formula, space group, measured, method, remark, result
NaCaB5O6(OH)6·5H2O, #2, -, vdW-DF-cx, -, G_iso 19.5 GPa; polycrystalline Young's modulus E 50.1 GPa; Poisson's ratio (polycrystalline average) 0.284; second-order elastic constant C11 81.3 GPa; second-order elastic constant C12 17.8 GPa; second-order elastic constant C13 20.3 GPa
SSiZr, #129, -, optB88-vdW, -, G_iso 89.4 GPa; polycrystalline Young's modulus E 218 GPa; Poisson's ratio (polycrystalline average) 0.218; second-order elastic constant C11 253 GPa; second-order elastic constant C12 69.2 GPa; second-order elastic constant C13 77.3 GPa
anti-NiAs-type CrH, -, -, HSE06+D3, -, G_iso 84.5 GPa; polycrystalline Young's modulus E 193 GPa; Poisson's ratio (polycrystalline average) 0.145; second-order elastic constant C11 213 GPa; second-order elastic constant C12 29.2 GPa; second-order elastic constant C13 37.9 GPa
platinum arsenide (PtAs2), #205, -, r2SCANh, -, G_iso 106 GPa; polycrystalline Young's modulus E 261 GPa; Poisson's ratio (polycrystalline average) 0.229; second-order elastic constant C11 352 GPa; second-order elastic constant C12 64.6 GPa; second-order elastic constant C13 64.6 GPa
CGeTi2 MAX phase, #194, -, HSE06, -, G_iso 120 GPa; polycrystalline Young's modulus E 293 GPa; Poisson's ratio (polycrystalline average) 0.219; second-order elastic constant C11 320 GPa; second-order elastic constant C12 89.5 GPa; second-order elastic constant C13 105 GPa
ferroselite (FeSe2), -, -, HSEsol, -, G_iso 109 GPa; polycrystalline Young's modulus E 255 GPa; Poisson's ratio (polycrystalline average) 0.166; second-order elastic constant C11 275 GPa; second-order elastic constant C12 40.8 GPa; second-order elastic constant C13 78.9 GPa
Cs2KMnF6, Fm-3m, -, r2SCAN+rVV10, -, G_iso 20.2 GPa; polycrystalline Young's modulus E 52.5 GPa; Poisson's ratio (polycrystalline average) 0.298
rock-salt ILi, -, "shear modulus = 10.89 GPa (NaCl structure, polycrystal, 298 K, Voigt-Reuss-Hill average of single-crystal constants, from single-crystal elastic constants), Young's modulus = 27.45 GPa (NaCl structure, polycrystal, 298 K, Voigt-Reuss-Hill average of single-crystal constants, from single-crystal elastic constants), Poisson's ratio = 0.261 (rock salt, single crystal, 295 K, Hill average of single-crystal constants, ultrasonic pulse), C11 = 28.5 GPa (NaCl type, 298 K, adiabatic), C12 = 14.28 GPa (295 K, adiabatic constant)", HSE06+D3, -, G_iso 18.7 GPa; polycrystalline Young's modulus E 45.0 GPa; Poisson's ratio (polycrystalline average) 0.206; second-order elastic constant C11 50.3 GPa; second-order elastic constant C12 13.2 GPa; second-order elastic constant C13 13.2 GPa
ferroelectric NNaO2, -, -, optB88-vdW, -, G_iso 12.3 GPa; polycrystalline Young's modulus E 32.4 GPa; Poisson's ratio (polycrystalline average) 0.321; second-order elastic constant C11 37.0 GPa; second-order elastic constant C12 24.6 GPa; second-order elastic constant C13 11.4 GPa
rubidium calcium fluoride (RbCaF3), #221, "shear modulus = 27.28 GPa (perovskite, 298 K, Hill average of measured single-crystal constants, ultrasonic pulse), Poisson's ratio = 0.27 (cubic perovskite, 298 K, Hill average of measured single-crystal elastic constants, ultrasonic pulse)", HSE06+D3, -, G_iso 30.1 GPa; polycrystalline Young's modulus E 76.5 GPa; Poisson's ratio (polycrystalline average) 0.270; second-order elastic constant C11 123 GPa; second-order elastic constant C12 21.8 GPa; second-order elastic constant C13 21.8 GPa
La2Zr2O7, Fd-3m, "shear modulus = 94.2 GPa (pyrochlore, ceramic, 298 K, fully dense value, ultrasonic pulse-echo), Young's modulus = 236.2 GPa (polycrystal, 95.5% dense, pulse-echo), Poisson's ratio = 0.28", optB88-vdW, -, G_iso 85.3 GPa; polycrystalline Young's modulus E 218 GPa; Poisson's ratio (polycrystalline average) 0.277; second-order elastic constant C11 270 GPa; second-order elastic constant C12 109 GPa; second-order elastic constant C13 109 GPa
zircon-type CrO4Y, -, -, r2SCANh, -, G_iso 51.8 GPa; polycrystalline Young's modulus E 138 GPa; Poisson's ratio (polycrystalline average) 0.336; second-order elastic constant C11 235 GPa; second-order elastic constant C12 61.6 GPa; second-order elastic constant C13 91.6 GPa
FeGeH6O6, #1, -, revPBE+D3, D3 may have made this false, G_iso 50.6 GPa; polycrystalline Young's modulus E 126 GPa; Poisson's ratio (polycrystalline average) 0.247
calcium aluminum tungsten oxide (Ca4Al6WO16), #217, -, r2SCANh, -, G_iso 37.7 GPa; polycrystalline Young's modulus E 99.2 GPa; Poisson's ratio (polycrystalline average) 0.317; second-order elastic constant C11 117 GPa; second-order elastic constant C12 77.2 GPa; second-order elastic constant C13 77.2 GPa
calcite-type CMgO3, -, "shear modulus = 68 GPa (Voigt-Reuss-Hill average of ultrasonic constants), Young's modulus = 169.7 GPa (magnesite), Poisson's ratio = 0.25, C11 = 259 GPa (magnesite), C12 = 82.9 GPa (Brillouin spectroscopy), C13 = 58.8 GPa (ultrasonic)", rVV10, -, G_iso 66.9 GPa; polycrystalline Young's modulus E 167 GPa; Poisson's ratio (polycrystalline average) 0.252; second-order elastic constant C11 254 GPa; second-order elastic constant C12 73.8 GPa; second-order elastic constant C13 59.6 GPa
KTaO3, Pm-3m, "shear modulus = 124 GPa, Young's modulus = 316 GPa, Poisson's ratio = 0.27, C11 = 393.6 GPa, C12 = 102.7 GPa (cubic perovskite, single crystal, Brillouin scattering)", revPBE, -, G_iso 119 GPa; polycrystalline Young's modulus E 292 GPa; Poisson's ratio (polycrystalline average) 0.227; second-order elastic constant C11 391 GPa; second-order elastic constant C12 72.0 GPa; second-order elastic constant C13 72.0 GPa